formula & space group & system & method & ratio of coherences' conductivity κ$_C$ to total lattice thermal conductivity at 300 K (Boltzmann equation, machine-learned force field) [%] & τ$_{4ph}$⁻¹/τ$_{tot}$⁻¹ for heat-carrying phonons at T = 300 K (machine-learned potential, Boltzmann equation) [%] & mean free path above which phonons carry half of the heat at 300 K (Boltzmann transport, machine-learned potential) [nm] & κ$_{lat}$ (a axis, 300 K, MLIP-BTE) [W/m-K] & lattice thermal conductivity κ$_b$ at 300 K from BTE calculations with an ML potential [W/m-K] & lattice thermal conductivity along the c axis at 300 K (BTE, MLIP) [W/m-K] & measured \\
\hline
K$_2$Mg$_4$SiAs$_2$ & I4/mmm & temperature: 300 & Boltzmann equation in PET-MAD, on a structure that the potential relaxed and DFT didn't & 3.77 & 11.7 & 26.7 & 6.04 & 6.04 & 1.63 & - \\
BeSiN2 & P-4m2 & temperature: 300, grain: 20 & Boltzmann equation in PET-MAD, on a structure that the potential relaxed and DFT didn't & 0.03 & 2.4 & 138.8 & 291.13 & 291.13 & 156.71 & - \\
K$_3$NaCaC$_3$N$_6$ & R$\bar{3}$m & temperature: 300 & Boltzmann equation in PET-MAD, on a structure that the potential relaxed and DFT didn't & 28.81 & 17.0 & 4.9 & 1.53 & 1.53 & 1.43 & - \\
YPO4 & I41/amd & temperature: 300 & Boltzmann equation in PET-MAD, on a structure that the potential relaxed and DFT didn't & 2.31 & 6.3 & 41.9 & 12.75 & 12.75 & 24.11 & thermal conductivity 12.02 W/(m K) (polycrystal, 98% dense, 293 K, from thermal diffusivity and specific heat) \\